Computed values

crystal	space group	case	functional	remark	result	expt.
NaSm2CuS4	Cmcm, orthorhombic	-	r2SCAN	-	electron DOS effective mass 1.1 m₀; effective density of states in the conduction band at room temperature 2.8e+19 per cm³; ΔE to next CB 0.00 eV; mh* 1.0 m₀; hole DOS effective mass 1.7 m₀; effective density of states in the valence band at room temperature 5.6e+19 per cm³	-
chalcopyrite silver indium selenide	-	-4.5% uniaxial strain along [110]	r2SCAN+D4	-	volume 27.4 A^3/atom	unstrained AgInSe2 (I-42d): volume 27.27 Å³/atom (diffraction)
SrZnSn2	P21/m	-	HSE06	doubtful: it includes the strain energy of another functional's geometry	formation energy -0.43 eV atom⁻¹	-
Ba2CoB6O12	R-3, rhombohedral	(01-15)-oriented surface, top layer O, then O and O	r2SCAN+U	-	sphere-integrated magnetic moment of the topmost cobalt atoms 2.55 Bohr magnetons	-
Ba2V4Te3O18	C2/c	-	r2SCAN	-	mh* (6° from a) 6.0 m₀; hole eff. mass (6° from ab-plane normal) 9.9 m₀; hole effective mass along the b axis 21 m₀	-
Lu2Ti2O7 (lutetium titanate)	C2/m, monoclinic	n-type conduction	HSE06+SOC	The electrons are so heavy that they may hop rather than move in bands, which the calculation assumes	peak τ-scaled power factor σS²/τ at room temperature 14 ×10¹⁰ W/(m K² s); peak τ-scaled power factor σS²/τ at 600 K 14 ×10¹⁰ W/(m K² s); peak τ-scaled power factor σS²/τ at 900 K 12 ×10¹⁰ W/(m K² s)	-
C9H21P	P-1, triclinic	-	r2SCAN+rVV10	-	conduction-band effective mass 1.90 m₀	-
Bi2OSe2	P4/nmm, tetragonal	-	r2SCAN shifted to the HSE06 gap+SOC	-	n(E ⊥ c) at 589 nm 3.57; index of refraction along c at a wavelength of 589 nm 3.59	-
Gd5YN6	C2/m	-	r2SCAN	-	free-carrier plasma frequency 0.93 eV; Fermi velocity vF (rms) 4.58 ×10⁵ m/s; figure of merit ρ0λ 294 ×10⁻¹⁶ Ω m²; smallest principal plasma frequency 0.92 eV; largest principal value of ωp 0.93 eV; resistivity–mean free path product along the best axis 290 ×10⁻¹⁶ Ω m²	-
Li4GdSbO6	C2, monoclinic	-	HSE06	-	calculated energy band gap 4.90 eV	-
SrGa2Se2S2	Fddd, orthorhombic	-	r2SCAN+rVV10	-	volume 24.8 A^3/atom	-
LiCu2TaSeS3	C2	-	HSE06	-	total energy with respect to the Cm-ordered phase 1.185 meV/atom	-
LaAu2GaSn	P4/nmm, tetragonal	-	r2SCAN	-	density 10.6 g/cm3	-
HfZrAu2Ga2	P-6m2	(11-23) surface	r2SCAN	-	E_surf 1.84 J/m²	-
Y3Fe2Ga9	Immm, orthorhombic	-	r2SCAN	-	electron occupation of the 4d subshell per yttrium atom 2.2; yttrium 4d band centre (filled states only, Fermi level at zero) -2.62 eV; electron occupation of the 3d subshell per iron atom 6.8; iron 3d band centre (filled states only, Fermi level at zero) -2.25 eV; electron occupation of the 4s subshell per gallium atom 1.0; gallium 4s band centre (filled states only, Fermi level at zero) -7.20 eV	-
MgNb3Ru4	I4/mmm, tetragonal	-	r2SCAN	-	ΔSC 0.60 meV; superconducting gap spread 110 %; London penetration depth λL 74 nm; coherence length ξ 86 nm; Sommerfeld constant γ including the electron-phonon factor (1 + λ) 13 mJ/(K² mol of formula units); spin-summed Fermi-level DOS 0.41 per eV per atom	-
Ba3In2TeO9	P-3m1	-	r2SCAN	-	electron occupation of the 5p subshell per barium atom 5.9; centroid of the occupied Ba 5p PDOS (E_VBM = 0) -10.78 eV; electron occupation of the 5s subshell per indium atom 0.5; centroid of the occupied In 5s PDOS (E_VBM = 0) -5.43 eV; electron occupation of the 5p subshell per indium atom 0.7; centroid of the occupied In 5p PDOS (E_VBM = 0) -3.67 eV	-
Bi3SbTe6	R-3m	at 300 K	r2SCAN+rVV10	-	median vg (heat carriers, highest-κ direction) 1.1 km/s; median phonon lifetime (heat-carrying modes, κ_max direction) 21 ps	-
Mg8RhIn2	Immm	-	r2SCAN	-	ħω_p (intraband, unscreened) 5.31 eV; lowest-energy plasmon 11.66 eV; localised surface plasmon Q factor (−ε1/ε2) for 633 nm light 0.36; solar absorptance αs (opaque) 31 %; T_vis of a 10 nm film 15 %; width of the hyperbolic region 0.00 eV	-
TiW5Al2	P-4m2	-	PBEsol	-	incompressibility 241 GPa	-
Rb2Pb(SeO3)2	R-3m, rhombohedral	-	r2SCAN shifted to the HSE06 gap+SOC	-	n(E ⊥ c) at 589 nm 1.94; index of refraction along c at a wavelength of 589 nm 1.80	-
Ca7IrN6	Ibam, orthorhombic	-	r2SCAN	-	volume 16.0 A^3/atom	-
Sc7NCl12	R-3, rhombohedral	-	r2SCAN	has imaginary modes	maximum imaginary frequency in the phonon spectrum (given as negative) -115 cm-1	-
monoclinic hafnium oxide	-	nearest-neighbor V_{O}–Mg_{Hf} pair	HSE06	the host may rearrange around Mg_Hf–v_O(+2)	charge-state transition level (2+/0) referenced to the VBM 0.97 eV; charge-state transition level (2+/0) under the CBM 4.72 eV	-
LaCoRhPt3	Imma	-	r2SCAN+rVV10	not the ground state	net magnetization 0.45 μB/atom	-
V5Al2C3	R-3m, rhombohedral	-	r2SCAN	-	mean V Bader volume 9.7 Å^3; mean Al Bader volume 16.6 Å^3; mean C Bader volume 10.4 Å^3	-
PdVTe4	Cm, monoclinic	-	r2SCAN+rVV10	-	electron occupation of the 5p subshell per tellurium atom 4.2; tellurium 5p band centre (filled states only, Fermi level at zero) -3.14 eV	-
LaScGa4	P6/mmm, hexagonal	-	r2SCAN	-	imaginary part of the interband dielectric function at 0.5 eV 36; imaginary part of the interband dielectric function at 0.75 eV 36; imaginary part of the interband dielectric function at 1 eV 33; imaginary part of the interband dielectric function at 1.25 eV 33; imaginary part of the interband dielectric function at 1.5 eV 35; imaginary part of the interband dielectric function at 2 eV 20	-
ScIn3S6	I41/amd, tetragonal	-	DD-r2SCANH with spin-orbit coupling	-	calculated energy band gap 2.18 eV	-
Hf2Ni3Zn2	R-3m, rhombohedral	-	r2SCAN	-	net magnetization 0.07 μB/atom	-
CrPt4	P-1	-	BEEF-vdW	-	net magnetization 0.00 μB/atom	-
K3RhCl6	P21/c, monoclinic	-	r2SCAN+rVV10 shifted to the HSE06 gap	-	n at 589 nm along the indicatrix axis 29° from the crystallographic c axis 1.84; index of refraction along b at a wavelength of 589 nm 1.84; refractive index at 589 nm for light polarized at 11° to a 1.86	-